Simulation summary

PET-OMat-S (machine-learned potential) predicts that CrTi<sub>2</sub>ZrC<sub>4</sub> (C2/m) (remark: without LO-TO splitting) has an ω<sub>max</sub>(Γ) of 707 1/cm.
PET-OMAD-S (machine-learned potential) gives wurtzite AlN (P6<sub>3</sub>mc) (pressure: 6 GPa) an isotropic average of the lattice thermal conductivity tensor at 300 K of 356.3 W m-1 K-1, a κ<sub>L</sub> perpendicular to c at 300 K of 369.4 W m-1 K-1, a c-axis phonon thermal conductivity κ<sub>ph</sub> at T = 300 K of 330.1 W m-1 K-1 and an isotopically pure lattice thermal conductivity κ<sub>pure</sub> at 300 K, averaged over x, y and z of 356.8 W m-1 K-1. Experimentally, AlN (hexagonal, P63mc) at ambient pressure has a thermal conductivity of 285 W/(m K). Experimentally, AlN (wurtzite, P63mc) at ambient pressure has a thermal conductivity of 2.5 W/(cm K) (single crystal, 300 K) and a thermal conductivity of 260 W/(m K).
r2SCAN+U predicts that Co<sub>2</sub>RbF<sub>7</sub> (I4<sub>1</sub>/amd) has a calculated density of 4.03 g/cm³.
r2SCAN+rVV10 gives Rb2GeS3 (C2/m) a G of 7 GPa and a modulus of elasticity of 19 GPa.
PBEsol predicts that LiGe<sub>2</sub>N<sub>3</sub> (Cmc2<sub>1</sub>) has a maximum eigenvalue of the hole effective-mass tensor of 6.94 m0, a hole DOS mass of 3.99 m0, a vertical energy spacing from the valence band edge to the next band below of 0.06 eV and a minimum energy spacing between the highest and second-highest valence bands near the band edge of 0.00 eV.
HSE06 with spin-orbit coupling gives Bi<sub>2</sub>TlO<sub>4</sub>Br (P4/mmm) an E<sub>g</sub>,dir − E<sub>g</sub> (HSE06+SOC) of 0.76 eV and a SOC-induced band gap narrowing (HSE06) of 0.21 eV.
r2SCAN predicts that Cu3MnO5 (P-1) has an average volume per atom of 10 Å³ per atom.
r2SCAN gives Fe<sub>5</sub>Th (P6/mmm) an average volume per atom of 15 Å³ per atom. When it is measured, the volume is 15.34 Å³/atom (diffraction).
r2SCAN predicts that DyLiSb<sub>2</sub> (P4/nmm) (remark: 4f moments left out) has a magnetic moment per atom of 0.0 μB/atom.
optB86b-vdW predicts that Hg(OH)F (Pmn21) has an average volume per atom of 13 Å³ per atom. Measurements on Hg(OH)F (P212121) find a volume of 12.59 Å³/atom (diffraction).
r2SCAN predicts that tetragonal InTlTe<sub>2</sub> (I4/mcm) has a magnetic moment per atom of 0.0 μB/atom.
PBE gives Ni7Si4P8 (C2/m) a calculated density of 4.94 g/cm³, a decomposition energy (negative if stable) of 35 meV per atom, a cohesive energy of 4.57 eV/atom and a DOS(E<sub>F</sub>) of 0.15 per eV per atom.
r2SCAN+U gives Cr<sub>2</sub>Rb<sub>4</sub>I<sub>7</sub>Br<sub>2</sub> (Cmm2) a formation energy of -1.2 eV/atom.
rev-vdW-DF2 gives GeCl<sub>2</sub> (P6<sub>2</sub>) a magnetic moment per atom of 0.0 μB/atom.
PBEsol predicts that HfTi2NbN4 (C2/m) has a smallest interatomic separation of 2.076 Å.
isotropic Eliashberg theory in PBEsol predicts that PdYbH<sub>3</sub> (Pm-3m) has a superconducting transition temperature from isotropic Eliashberg theory of 0.0 K.
r2SCAN+rVV10 gives AgCa<sub>2</sub>O<sub>3</sub> (Immm) a formation energy of -2.2 eV/atom.
r2SCAN predicts that IrSrGe<sub>3</sub> (I4mm) has a calculated density of 8.12 g/cm³, a decomposition energy (negative if stable) of -42 meV per atom and a DOS(E<sub>F</sub>) of 0.32 per eV per atom.
PBE predicts that LuYIr2 (Fm-3m) has a magnetic moment per atom of 0.0 μB/atom.
VASP (PBE+U) predicts that Ga<sub>18</sub>In<sub>18</sub>N<sub>36</sub>:C (thickness 400 nm, background doping 3e16 cm⁻³) has an energy of the defect level above the VB edge of 0.7935 eV, an open-circuit photovoltage of 1.20 V and a log10 dark current of -14.4 A/cm².
GFN1-xTB (tight binding) gives B<sub>2</sub>NP (P-4m2) a bulk modulus of 241 GPa.
r2SCAN+rVV10 with independent particles and HSE06's gap gives SnSbSe2Cl (R3m) a high-frequency dielectric constant ε<sub>∞</sub> in the independent-particle approximation of 14.46, a polarization-dependent absorption edge shift of 0.00 eV and an α at λ = 589 nm of 28.24 per μm.
PET-OMat-S (machine-learned potential) gives CuSn<sub>2</sub> (Fm-3m) a bulk modulus of 66 GPa.
DD-r2SCANH with spin-orbit coupling predicts that Zn<sub>2</sub>NBr (Pna2<sub>1</sub>) has a calculated bandgap energy of 3.9 eV. In experiments on it, the band gap is 3.28 eV.
WC gives S substituting for N (S<sub>N</sub>) in Si<sub>2</sub>N<sub>2</sub>O (Cmc2<sub>1</sub>) (substituted fraction x = 1/12) a calculated widest band gap in the vicinity of the Fermi level of 2.749 eV and a calculated E<sub>gap</sub> (HOMO-LUMO) of 0.903 eV.
HSE06@PBE gives SnZn<sub>2</sub>GeO<sub>6</sub> (R3) ((0001)-plane biaxial strain: +1.5%) a calculated minimum vertical band gap of 2.761 eV.
PBEsol gives zinc-blende InP (F-43m) a Hill shear modulus of 32.38 GPa, a VRH Young's modulus of 83.63 GPa, an elastic constant C<sub>11</sub> of 94.65 GPa, an elastic constant C<sub>12</sub> of 52.90 GPa and an elastic constant C<sub>44</sub> of 43.46 GPa. Experiment gives it a shear modulus of 34.3 GPa (isotropic average of measured elastic constants), a Young's modulus of 89 GPa, a C11 of 101.1 GPa, a C12 of 57.3 GPa (zinc blende, 300 K) and a C44 of 44.2 GPa (zinc-blende, single crystal, 298 K, average of three measurements, ultrasound velocity).
rev-vdW-DF2 gives Ca<sub>2</sub>LiSbTe<sub>4</sub> (I4/mmm) a calculated density of 4.91 g/cm³, a decomposition energy (negative if stable) of 33 meV per atom and a DOS(E<sub>F</sub>) of 0.01 per eV per atom.
r2SCAN predicts that Ir5Si3 (Cmcm) has a calculated density of 15.46 g/cm³, a decomposition energy (negative if stable) of 286 meV per atom, a cohesive energy of 6.55 eV/atom and a DOS(E<sub>F</sub>) of 0.60 per eV per atom.
r2SCAN+rVV10 predicts that KZr2Te3 (P-6m2) (remark: the magnetic order is undecided) has a magnetic moment per atom of 0.1 μB/atom.
DD-RSH-CAM with spin-orbit coupling gives TlInBr2 (R-3m) a calculated excess of the smallest direct bandgap over the fundamental bandgap at the DD-RSH-CAM level of 0.01 eV.
r2SCAN gives V2O5 (C2) a calculated density of 3.72 g/cm³, a decomposition energy (negative if stable) of 58 meV per atom and a cohesive energy of 5.78 eV/atom. Experimentally, V2O5 (Pmmn) has a density of 3.4 g/cm³ (given as relative density) and a cohesive energy of 5.6292 eV per atom (0 K).